Iridium's electron affinity is 1.56 eV. Helium has no positive electron affinity: its atomic anion is unbound. The electron affinity of tellurium is 1.97 eV. The electron affinity of manganese is not positive, as its atom forms no stable anion.